Crystal  Space group  Case  Method  Remark  Result  measured
RhTaSi  Pnma  electron carriers  r²SCAN+SOC  The undoped crystal's own electrons and holes change the coefficient by 10 μV/K or more up to 10²¹ per cm³ at 300 K, up to 10²¹ at 600 K and up to 10²¹ at 900 K, and the second set's often at heavier doping and lower temperature too. Those values, of which some even have their sign reversed, hang on the overlap, and on giving electrons and holes the same relaxation time. HSE06 gives these bands no gap  absolute Seebeck coefficient S(T = 600 K) at doping level N = 1e+18 cm⁻³ 8 uV/K; absolute Seebeck coefficient S(T = 600 K) at doping level N = 1e+19 cm⁻³ 8 uV/K; absolute Seebeck coefficient S(T = 600 K) at doping level N = 1e+20 cm⁻³ 7 uV/K; absolute Seebeck coefficient S(T = 600 K) at doping level N = 1e+21 cm⁻³ -12 uV/K  -
Au₄CdK₂S₄  Ibam  for T = 300 K  r²SCAN  -  a-axis κph within one 100 nm crystallite 0.46 W/m·K; b-axis lattice thermal conductivity of a single 100 nm grain 0.42 W/m·K; lattice thermal conductivity κL of an individual 100 nm crystallite along the c axis 0.28 W/m·K  -
InMg₂AgSe₄  I-42m  Ag vacancy defect  DD-RSH-CAM  further charges may be stable  (+1/−1) level relative to the valence band maximum 0.63 eV; (+1/−1) level's depth below the conduction band minimum 2.25 eV  -
PbBaI  R-3m  uniaxial strain ε = +2% along [11-20]  r²SCAN+D3(BJ)  -  volume 44 Å³ per atom  -
CuPd₄Fe  Cmmm  -  r²SCAN  -  reflectance at 450 nm 65 %; reflectance at 550 nm 66 %; reflectance at 633 nm 69 %; reflectance at 650 nm 69 %  -
Bi₂MgSrNa₂  Pmc2₁  -  r²SCAN+rVV10  without LO-TO splitting  top zone-centre optical mode 227 1/cm  -
IrNiSrO₆  P312  -  r²SCAN+U  -  3d-projected electron count per Ni site in the occupied bands 7.9; occupied Ni 3d band center relative to the valence band maximum -4.21 eV; 5d-projected electron count per Ir site in the occupied bands 6.0; occupied Ir 5d band center relative to the valence band maximum -4.91 eV; 2p-projected electron count per O site in the occupied bands 4.9; occupied O 2p band center relative to the valence band maximum -3.24 eV  -
PdSe₂O₅(110) surface  C2/c  -  r²SCAN+rVV10  -  surface energy per unit area 0.3 J m-2  -
Ga₃Au₂Mg₂  C2/m  -  r²SCAN  -  average Bader charge of Mg 1.60 e; average Bader charge of Au -1.73 e; average Bader charge of Ga 0.09 e  -
La2AgAlSe5  Cmc21  -  r²SCAN+rVV10  -  energy above the convex hull 32 meV/atom; cohesive energy of the solid 4.81 eV/atom; ρ 6.04 g/cc  -
Mg₂SrAsP  Cmmm  -  HSE06  -  volume 23 Å³ per atom  -
Ta2RuPd6  C2/m  -  r²SCAN  -  Im ε_inter at ħω = 0.5 eV 81; Im ε_inter at ħω = 0.75 eV 56; Im ε_inter at ħω = 1 eV 40; Im ε_inter at ħω = 1.25 eV 41; Im ε_inter at ħω = 1.5 eV 35; Im ε_inter at ħω = 2 eV 26  -
Ac₂CN₃I  Cmmm  -  r²SCAN shifted to the HSE06 gap  -  calculated absorption edge offset above Eg 0.91 eV; photon energy hν at the 10 per micron onset of direct absorption 3.98 eV; α_dir(589 nm) 0.00 per μm; maximum theoretical PV efficiency for a 0.5-micrometer-thick absorber (direct absorption only) 1.6 %  -
Ru2In3  I4/mmm  -  RPBE  on (001)  zero-charge potential calculated with the RPBE functional -1.68 V; Cdl (RPBE) 18.1 μF/cm²  -
HfCr₃CN₃  P4/mmm  -  rVV10  -  ΔHf -0.5 eV/atom  -
GaRhCo₂Sc₄  R-3m  -  r²SCAN  -  stiffness coefficient c11 181 GPa; stiffness coefficient c12 68.6 GPa; stiffness coefficient c13 61.1 GPa; stiffness coefficient c33 201 GPa; stiffness coefficient c44 64.9 GPa; stiffness coefficient c14 -6.7 GPa  -
InKH(11-20) surface  R-3m  7.6 Å thick  PET-MAD-S 1.6 (machine-learned potential)  -  surface energy per unit area 0.4 J m-2  -
Bi4O7  P-1  +1% biaxial strain in the (001) plane  HSE06  -  calculated band gap 2.2 eV  unstrained Bi4O7 (P-1): band gap = 1.82 eV (powder, UV-vis diffuse reflectance)
Au₄V  C2/m  -  r²SCAN  -  volume 17 Å³ per atom  -
(NO)(BF4)  P212121  (101) surface  r²SCAN+D3  -  surface energy per unit area 0.2 J m-2  -
a-Nb₀.₆Al₀.₄O₂.₁ on a 4H-SiC substrate  -  -  r²SCAN with hybrid band edges  a learned potential made the glass; this method failed a lab check: barrier for electrons  conduction band offset (CBO, Nb₀.₆Al₀.₄O₂.₁ relative to 4H-SiC) -0.0540 eV  -
Cd3ZnSe4  P-43m  -  r²SCAN+rVV10  -  energy above the convex hull 9 meV/atom; cohesive energy of the solid 2.80 eV/atom; ρ 5.57 g/cc  -
TiRuCu  Cmcm  -  MS-PBEl  -  calculated band gap 0.0 eV  -
AgTa(PO4)2  C2/m  P 2p core level, reference: CoP, in space group 62  r²SCAN  -  core-level binding energy referenced to the VBM 132.35 eV; core-electron binding energy shift (ΔCEBE) 2.85 eV; initial-state CLS 0.23 eV; final-state contribution to the core-level shift 2.62 eV  -
ordered W₀.₅Mo₀.₅S₂  P-3m1  -  r²SCAN+rVV10  -  average phonon frequency of the W atoms 177 1/cm; average phonon frequency of the Mo atoms 247 1/cm; average phonon frequency of the S atoms 330 1/cm  -
c-BN (001) covered by ErAu  -  -  r²SCAN with HSE06 band edges  this method failed its lab check; 4f levels left out  ΦBn 3.13 eV; ΦBp 2.65 eV  -
Ag₂Ba₂SbP  P-6m2  electron carriers  r²SCAN+SOC  The undoped crystal's own electrons and holes change the coefficient by 10 μV/K or more up to 10¹⁸ per cm³ at 300 K, up to 10²⁰ at 600 K and up to 10²⁰ at 900 K, and the second set's often at heavier doping and lower temperature too. Those values, of which some even have their sign reversed, hang on the gap, and on giving electrons and holes the same relaxation time. r2SCAN usually makes a gap too narrow. HSE06 gives these bands a gap of 0.38 eV  highest power factor normalised by the relaxation time at room temperature 16 ×10¹⁰ W/(m K² s); highest power factor normalised by the relaxation time at 600 K 54 ×10¹⁰ W/(m K² s); highest power factor normalised by the relaxation time at 900 K 90 ×10¹⁰ W/(m K² s)  -
Ag5In6  C2/m  -  r²SCAN  -  Im ε_inter at ħω = 3 eV 6.0; Im ε_inter at ħω = 5 eV 2.5  -
Pt₆VSc  P4/mmm  -  r²SCAN+SOC  -  orbital moment μL of V for spins parallel to the c axis 0.045 Bohr magnetons; orbital moment μL of V for spins parallel to the a axis 0.025 Bohr magnetons  -
Zn₅Pd₂Sr₅  C2/m  -  r²SCAN  -  Drude plasma energy ħΩ_p 3.47 eV; square root of the mean-square Fermi velocity 4.82 ×10⁵ m/s; interconnect figure of merit ρλ 21.8 ×10⁻¹⁶ Ω m²; smallest intraband plasma frequency 3.08 eV; Drude plasma energy (maximum over directions) 3.77 eV; ρλ product along the best axis 18.0 ×10⁻¹⁶ Ω m²  -
AlZnSbS  R3m  -  PET-OMat-S (machine-learned potential)  -  lowest Γ-point phonon frequency excluding acoustic modes (imaginary reported as negative) 53.17 1/cm  -
InAl₃Zn₂O₈  R-3m  -  HSE06  doubtful: it includes the strain energy of another functional's geometry  mixing enthalpy with respect to Fd-3m ZnAl₂O₄ and Fd-3m ZnIn₂O₄ 50.68 meV/atom  -